Computed values

r²SCAN+SOC gives IrAsS4 (#12) (remark: The undoped crystal's own electrons and holes change the coefficient by 10 μV/K or more up to 10¹⁹ per cm³ at 600 K and up to 10²⁰ at 900 K, and the second set's often at heavier doping and lower temperature too. Those values, of which some even have their sign reversed, hang on the gap, and on giving electrons and holes the same relaxation time. r2SCAN usually makes a gap too narrow. HSE06 gives these bands a gap of 0.91 eV) a undoped conductivity over relaxation time (third, 300 K) of 0.00093 ×10¹⁸ per Ω m s, a undoped conductivity over relaxation time (third, 600 K) of 0.089 ×10¹⁸ per Ω m s and a undoped conductivity over relaxation time (third, 900 K) of 0.48 ×10¹⁸ per Ω m s. r²SCAN+rVV10 gives Cs2TlMnICl5 (#123) a shear modulus of 11 GPa and a Young's modulus of 30 GPa. r²SCAN+rVV10 predicts that SrRh4Bi12 (#204) has a plasma frequency of 2.33 eV, a rms Fermi velocity of 3.48 ×10⁵ m/s and a resistivity times mean free path of 34.7 ×10⁻¹⁶ Ω m². DFT-HSE06 predicts that Ga vacancy in Ga2GeO5 (Cmcm) has a transition level above valence band (+3/0) of 1.60 eV and a transition level below conduction band (+3/0) of 2.95 eV. r²SCAN shifted to the HSE06 gap predicts that Cd2Ru(CN)6 (#162) has a refractive index at long wavelengths of 1.94, an electronic permittivity of 3.74, a refractive index at 589 nm of 1.99, a birefringence at long wavelengths of 0.132, a birefringence at 589 nm of 0.149 and a Abbe number of 24. DFT-r2SCAN predicts that Nb2Ru3Sn2 (R3m) has a distance to the next valence band of 0.00 eV. DFT-r2SCAN predicts that Cu3Au-type MnZn3 has a mean Bader charge (Mn) of 0.44 e and a mean Bader charge (Zn) of -0.15 e. DFT-r2SCAN predicts that a neutral missing nitrogen atom (V_N) (site 1 of 2) in YHf2N3 (#71) (30-atom supercell) has a mean outward shift of the defect site's first shell of neighbours of 0.049 Å and a largest shift of a host atom of 0.091 Å. r²SCAN+rVV10 predicts that the Ni(111)–C40-type TaSi2(0001) interface has a spacing of 1.93 Å. DFT-r2SCAN gives Au5Ga2Al2 (P-1) a computed band gap with spin-orbit coupling of 0.00 eV. DFT-r2SCAN gives ZrRuB4 (#65) a quadrupole coupling size (Ru) of 7.79 MHz and a highest NQR line (Ru) of 2.33 MHz. r²SCAN+rVV10 gives the Sb(0001)–SiC(11−20) (4H type) interface (remark: this method failed its lab check) a work of separation of 0.84 J/m² and a contact angle of 0 degrees. DFT-r2SCAN predicts that silicon incorporated on the carbon sublattice (Si_C) (site 3 of 3) in Ti4Cr2C3N3 (#156) (1 out of 12) has a density of states within about 0.4 eV of the Fermi level of 0.243 states/eV per atom, a spin polarisation near the Fermi level of -19.56 %, a net spin moment of the cell of 14.42 μB and a largest spin moment on one atom of 2.736 μB. DFT-r2SCAN predicts that Hf2V3Re (#194) has an energy above competing phases of -30 meV/atom and a states at Fermi level of 1.21 per eV per atom. DFT-HSE06 predicts that the P-4m2 InGaAs2(112) [zincblende (110)]/I-42d CdGeAs2(110) heterojunction, coincidence cell 3 (remark: not checked against measurements) has a valence offset (film less substrate) of 0.03 eV and a conduction offset (film less substrate) of 0.16 eV. r²SCAN+U predicts that Mn3Sn3Te2O16 (Cm) has a magnetisation of 0.19 T. PBEsol+DMFT at 600 K, paramagnetic gives KSrNbVO6 (#70) (double counting: following, bands: pbesol, kelvin: 600) a paramagnet's gap by DMFT of 0.0 eV, a mass enhancement by DMFT of 1.84, an electronic heat capacity coefficient γ by DMFT, per formula unit of 11.5 mJ/(mol K²), a paramagnet's largest lasting local moment along one axis by DMFT of 0.59 μB and a largest instantaneous local moment along one axis by DMFT of 1.58 μB. r²SCAN+rVV10 gives Tl2HgNpCl8 (#10) a cohesive energy of 3.25 eV/atom, a density of 4.86 g/cm³ and a formation energy with spin-orbit coupling of -1.491 eV/atom. DFT-HSE06 gives SrLi2Au2Al2 (#166) (using the SrMg2Au2Al2 cell parameters) an elastic constant C33 of 21.32 GPa, an elastic constant C44 of 3.28 GPa, a Poisson's ratio (Hill average) of 0.364, a longitudinal speed of sound in a polycrystal of 2.666 km/s, a transverse speed of sound in a polycrystal of 1.234 km/s and an elastic Debye temperature of 146.4 K. DFT-r2SCAN gives Ca3Al (Pnma) an elastic constant (C11) of 45.8 GPa, an elastic constant (C12) of 19.1 GPa, an elastic constant (C13) of 22.9 GPa, an elastic constant (C22) of 49.4 GPa, an elastic constant (C23) of 14.7 GPa and an elastic constant (C33) of 26.4 GPa. DFT-PBEsol predicts that CaZrIr2 (#123) has a shear modulus (Hill average) of 56.09 GPa, a Young's modulus (Hill average) of 147.2 GPa, an elastic constant C11 of 201.7 GPa, an elastic constant C12 of 95.68 GPa, an elastic constant C13 of 101.1 GPa and an elastic constant C33 of 179.7 GPa. DFT-r2SCAN predicts that Ga5Sn2 (#12) has a width of hyperbolic range of 0.00 eV and a mean interband ε2 from 800 to 2500 nm of 73. M05-2X gives MgCdSSe (P3m1) a computed band gap of 4.48 eV. In experiments on SrMgSnSe4 (Fdd2), the volume is 28.47 Å³/atom (293 K, diffraction). r²SCAN+rVV10 gives SrMgSnSe4 (#43) a volume of 28.6 Å³/atom.